{"compound": "BaPtPbH2", "space_group": "P63/mmc", "method": "HSE06", "largest magnitude of the magnetisation integrated over one Pb-centred atomic sphere [Bohr magnetons]": 0.11}
{"compound": "Sr2Ag(BO3)2", "space_group": "C2/m", "method": "r²SCAN", "square root of the per-axis mean-square displacement (MSD) of Ag at 0 K [angstrom]": 0.038, "square root of the per-axis mean-square displacement (MSD) of Sr at 0 K [angstrom]": 0.042, "square root of the per-axis mean-square displacement (MSD) of B at 0 K [angstrom]": 0.055, "square root of the per-axis mean-square displacement (MSD) of O at 0 K [angstrom]": 0.062}
{"compound": "Ta3Nb4Mn(110)", "space_group": "P4/mmm", "system": "6.8 Å thin film", "method": "r²SCAN", "spin polarization P close to the Fermi level [%]": -8.92, "maximum local spin moment [Bohr magnetons]": 3.617}
{"compound": "Nb2Cu", "space_group": "P4/nmm", "method": "r²SCAN", "modulus of elasticity in shear [GPa]": 39.4, "E [GPa]": 110, "Poisson coefficient": 0.40, "density [g cm⁻³]": 8.58, "bulk modulus (K) [GPa]": 175, "elastic anisotropy (universal index)": 0.87}
{"compound": "TaNi2Ge3", "space_group": "P4/mmm", "method": "PBEsol+DMFT", "calculated energy band gap [eV]": 0.00}
{"compound": "Nb3Pt/diamond (001)", "method": "r²SCAN with HSE06 band edges", "remark": "this method failed its lab check", "n-type barrier height [eV]": 3.78, "p-type barrier height [eV]": 1.51}
{"compound": "Zn4InSe5", "space_group": "R3m", "method": "r²SCAN+rVV10", "volume dependence of the magnetic moment, ∂ln m/∂ln V": 0.10, "bulk modulus (K) [GPa]": 57.9}
{"compound": "BaMgF4", "space_group": "Cmcm", "measured": "BaMgF4 (Cmc21): volume 14.44 Å³/atom (100 K, diffraction)", "method": "PET-MAD-S 1.6 (machine-learned potential)", "V/N [Å3/atom]": 14.2}
{"compound": "Lu2Ru2O7", "space_group": "Fd-3m", "method": "r²SCAN", "average second-order on-site IFC of Lu atoms [N/m]": 180, "average second-order on-site IFC of Ru atoms [N/m]": 464, "average second-order on-site IFC of O atoms [N/m]": 210}
{"compound": "MgO2", "space_group": "Pa-3", "system": "H_i, chemical potential limit: equilibrium with host decomposition phases", "method": "r²SCAN with HSE06 band edges", "remark": "further charges may be stable", "formation energy with the Fermi level at midgap [eV]": 0.00}
{"compound": "FeSi2", "space_group": "Cmce", "measured": "formation enthalpy -18.6 kcal/mol (298 K)", "method": "r²SCAN", "heat of formation [eV atom⁻¹]": -0.28}
{"compound": "CuAlTe2", "space_group": "R3m", "system": "under uniaxial strain of +4.5% in the [1-100] direction", "method": "PBEsol", "softest optical mode frequency at q = 0 (negative if unstable) [cm^-1]": 37.65}
{"compound": "K3IO5", "space_group": "P4/nmm", "method": "r²SCAN", "mean net atomic charge of K from Bader analysis [e]": 0.87, "mean net atomic charge of I from Bader analysis [e]": 3.42, "mean net atomic charge of O from Bader analysis [e]": -1.21}
{"compound": "HfTiMnPt", "space_group": "P4mm", "method": "PET-OMat-S (machine-learned potential)", "heat of formation [eV atom⁻¹]": -0.64}
{"compound": "Rh5GaAl2", "space_group": "Pbam", "method": "r²SCAN", "bulk modulus B0 [GPa]": 222}
{"compound": "SrB2O4", "space_group": "Pbcn", "method": "r²SCAN", "average second-order on-site IFC of Sr atoms [N/m]": 120, "average second-order on-site IFC of B atoms [N/m]": 650, "average second-order on-site IFC of O atoms [N/m]": 395}